Calculated properties

compound	space group	case	functional	remark	result	measured
Zn4RuSc5	P4/mmm	-	r²SCAN	-	energy above the hull (EAH) 3 meV atom⁻¹; E_coh 3.70 eV per atom; density of states at the Fermi level 0.63 per eV per atom; bare electronic specific heat coefficient γ 14.7 mJ/(mol K²); D_calc 5.40 g/cm³	-
MoPO4	Cmcm	-	r²SCAN+U	-	vibrational entropy at 50 K 3.6 J/(mol K); vibrational entropy at 100 K 18.6 J/(mol K); vibrational entropy at 200 K 55.2 J/(mol K); vibrational entropy at 298 K 88.8 J/(mol K); vibrational entropy at 600 K 169.2 J/(mol K); vibrational entropy at 1000 K 238.2 J/(mol K)	-
Nd2HgO4	C2/m	-	r²SCAN	-	Cv(50 K) 37.1 J/(mol K); Cv(100 K) 77.0 J/(mol K); Cv(200 K) 124.6 J/(mol K); Cv(298 K) 146.3 J/(mol K); Cv(600 K) 166.6 J/(mol K); Cv(1000 K) 171.5 J/(mol K)	-
MoW3Se4S4	P3m1	-	r²SCAN+rVV10	-	vibrational entropy at 50 K 23 J/(mol K); vibrational entropy at 100 K 84 J/(mol K); vibrational entropy at 200 K 211 J/(mol K); vibrational entropy at 298 K 311 J/(mol K); vibrational entropy at 600 K 506 J/(mol K); vibrational entropy at 1000 K 656 J/(mol K)	-
indium(II) sulfide (InS)	R-3m	-	r²SCAN+rVV10	-	vibrational entropy at 50 K 10.8 J/(mol K); vibrational entropy at 100 K 26.2 J/(mol K); vibrational entropy at 200 K 51.4 J/(mol K); vibrational entropy at 298 K 69.0 J/(mol K); vibrational entropy at 600 K 102.4 J/(mol K); vibrational entropy at 1000 K 127.6 J/(mol K)	InS (Pnnm): standard entropy 16.5 cal/(mol K) (298 K)
HfFe6Ge6	P6/mmm	-	r²SCAN	-	Cv(50 K) 66 J/(mol K); Cv(100 K) 185 J/(mol K); Cv(200 K) 276 J/(mol K); Cv(298 K) 300 J/(mol K); Cv(600 K) 318 J/(mol K); Cv(1000 K) 322 J/(mol K)	-
Y2Cu6Al	P-3m1	-	r²SCAN	-	energy above the hull (EAH) 60 meV atom⁻¹; E_coh 4.15 eV per atom; density of states at the Fermi level 0.42 per eV per atom; bare electronic specific heat coefficient γ 8.91 mJ/(mol K²); D_calc 6.79 g/cm³	-
Al4NiAg3	P4/mmm	-	PBEsol+DMFT	-	γ 6.256 mJ/(mol K²)	-
NiFeSi	P6_3/mmc	-	PBEsol+DMFT	-	γ 29.517 mJ/(mol K²)	-
Sc4NBrCl4	C2/m	-	r²SCAN	-	energy above the hull (EAH) 30 meV atom⁻¹; E_coh 4.79 eV per atom; density of states at the Fermi level 0.07 per eV per atom; bare electronic specific heat coefficient γ 1.6 mJ/(mol K²); D_calc 3.45 g/cm³	-
Ti2Hf2O	P4/mmm	+2% strain along the [110] axis, no transverse cell relaxation	PBEsol+DMFT	-	γ 10.045 mJ/(mol K²)	-
CoFe7	R-3m	-	r²SCAN	-	energy above the hull (EAH) 7 meV atom⁻¹; E_coh 4.73 eV per atom; density of states at the Fermi level 0.60 per eV per atom; bare electronic specific heat coefficient γ 11.28 mJ/(mol K²); D_calc 8.06 g/cm³	-
MgTiAu6	C2/m	-	r²SCAN	-	energy above the hull (EAH) 33 meV atom⁻¹; E_coh 3.73 eV per atom; density of states at the Fermi level 0.40 per eV per atom; bare electronic specific heat coefficient γ 7.52 mJ/(mol K²); D_calc 15.23 g/cm³; formation energy per atom including spin-orbit coupling -0.379 eV per atom	-
CuCoYLa	Amm2	-	r²SCAN	-	energy above the hull (EAH) 100 meV atom⁻¹; E_coh 4.23 eV per atom; density of states at the Fermi level 0.61 per eV per atom; bare electronic specific heat coefficient γ 5.76 mJ/(mol K²); D_calc 6.44 g/cm³	-
Zn4Au3MgY2	P-4m2	-	r²SCAN	-	energy above the hull (EAH) 58 meV atom⁻¹; E_coh 3.16 eV per atom; density of states at the Fermi level 0.45 per eV per atom; bare electronic specific heat coefficient γ 10.7 mJ/(mol K²); D_calc 9.08 g/cm³; formation energy per atom including spin-orbit coupling -0.567 eV per atom	-
amorphous Zr58Bi19Ti16Hf7 oxide	-	-	r²SCAN+rVV10	a learned potential made the glass	S_vib at T = 300 K 2.45 k_B per atom; ZPVE 65.6 meV atom⁻¹	-
SnNi2Ca	R-3m	-	r²SCAN	-	energy above the hull (EAH) 49 meV atom⁻¹; E_coh 3.99 eV per atom; density of states at the Fermi level 0.57 per eV per atom; bare electronic specific heat coefficient γ 5.36 mJ/(mol K²); D_calc 5.79 g/cm³; formation energy per atom including spin-orbit coupling -0.328 eV per atom	-
Cu4SBr3	Pmn2_1	-	r²SCAN	-	energy above the hull (EAH) 35 meV atom⁻¹; E_coh 3.16 eV per atom; density of states at the Fermi level 0.66 per eV per atom; bare electronic specific heat coefficient γ 12.40 mJ/(mol K²); D_calc 5.09 g/cm³	-
Sr3RhAg	P21/c	-	r²SCAN	-	energy above the hull (EAH) 33 meV atom⁻¹; E_coh 2.95 eV per atom; density of states at the Fermi level 0.52 per eV per atom; bare electronic specific heat coefficient γ 6.10 mJ/(mol K²); D_calc 4.73 g/cm³	-
ordered In0.5Ga0.5S	I4/mcm	-	r²SCAN	-	energy above the hull (EAH) 19 meV atom⁻¹; E_coh 3.51 eV per atom; density of states at the Fermi level 0.03 per eV per atom; bare electronic specific heat coefficient γ 0.12 mJ/(mol K²); D_calc 4.49 g/cm³	-
MnV3(PO4)4	Pm	-	r²SCAN	-	energy above the hull (EAH) 36 meV atom⁻¹; E_coh 5.63 eV per atom; density of states at the Fermi level 0.21 per eV per atom; bare electronic specific heat coefficient γ 12.0 mJ/(mol K²); D_calc 3.53 g/cm³	-
Dy2Zr2N3	C2/m	-	r²SCAN, harmonic, at constant volume	-	CV(298 K) from r2SCAN harmonic phonons 146.3 J/(mol K)	-
AgPt9Fe2	P4/mmm	-	r²SCAN	-	energy above the hull (EAH) 20 meV atom⁻¹; E_coh 5.48 eV per atom; density of states at the Fermi level 0.71 per eV per atom; bare electronic specific heat coefficient γ 20.2 mJ/(mol K²); D_calc 18.22 g/cm³; formation energy per atom including spin-orbit coupling -0.186 eV per atom	-
amorphous As37Sb22Te41	-	-	r²SCAN+rVV10	a learned potential made the glass	S_vib at T = 300 K 5.56 k_B per atom; ZPVE 21.0 meV atom⁻¹	-
Ba2RhIr3Sb4	P-4m2	-	r²SCAN	-	energy above the hull (EAH) 32 meV atom⁻¹; E_coh 4.75 eV per atom; density of states at the Fermi level 0.48 per eV per atom; bare electronic specific heat coefficient γ 11.2 mJ/(mol K²); D_calc 10.33 g/cm³; formation energy per atom including spin-orbit coupling -0.632 eV per atom	-
Sn3Zr5	P6_3/mcm	-	r²SCAN	-	energy above the hull (EAH) 0.0 meV atom⁻¹; E_coh 5.41 eV per atom; density of states at the Fermi level 0.49 per eV per atom; bare electronic specific heat coefficient γ 9.12 mJ/(mol K²); D_calc 7.40 g/cm³; formation energy per atom including spin-orbit coupling -0.635 eV per atom	Sommerfeld coefficient 14 mJ/(mol K²) (from the heat capacity, on a polycrystal), formation enthalpy -570 kJ/mol
ordered Zr0.1875Ti0.8125	Amm2	-	r²SCAN	-	energy above the hull (EAH) 56 meV atom⁻¹; E_coh 4.82 eV per atom; density of states at the Fermi level 0.91 per eV per atom; bare electronic specific heat coefficient γ 2.15 mJ/(mol K²); D_calc 5.03 g/cm³	-
RuCaSr2O6	Fm-3m	-	r²SCAN	-	energy above the hull (EAH) 48 meV atom⁻¹; E_coh 5.26 eV per atom; density of states at the Fermi level 0.40 per eV per atom; bare electronic specific heat coefficient γ 9.4 mJ/(mol K²); D_calc 4.98 g/cm³	-
AmRbS4	P4/nbm	-	r²SCAN+rVV10	-	energy above the hull (EAH) 2 meV atom⁻¹; E_coh 3.91 eV per atom; density of states at the Fermi level 0.46 per eV per atom; bare electronic specific heat coefficient γ 6.48 mJ/(mol K²); D_calc 5.15 g/cm³; formation energy per atom including spin-orbit coupling -1.305 eV per atom	-
GaAu2Cu5	I4/mmm	-	r²SCAN	-	energy above the hull (EAH) 23 meV atom⁻¹; E_coh 3.70 eV per atom; density of states at the Fermi level 0.28 per eV per atom; bare electronic specific heat coefficient γ 5.36 mJ/(mol K²); D_calc 12.15 g/cm³; formation energy per atom including spin-orbit coupling -0.064 eV per atom	-
CoTa	P6_3/mmc	-	r²SCAN	-	energy above the hull (EAH) 95 meV atom⁻¹; E_coh 6.45 eV per atom; density of states at the Fermi level 0.82 per eV per atom; bare electronic specific heat coefficient γ 3.86 mJ/(mol K²); D_calc 14.34 g/cm³; formation energy per atom including spin-orbit coupling -0.120 eV per atom	-
MoNb2TaC4	Cm	-	PBEsol+DMFT	-	γ 5.320 mJ/(mol K²)	-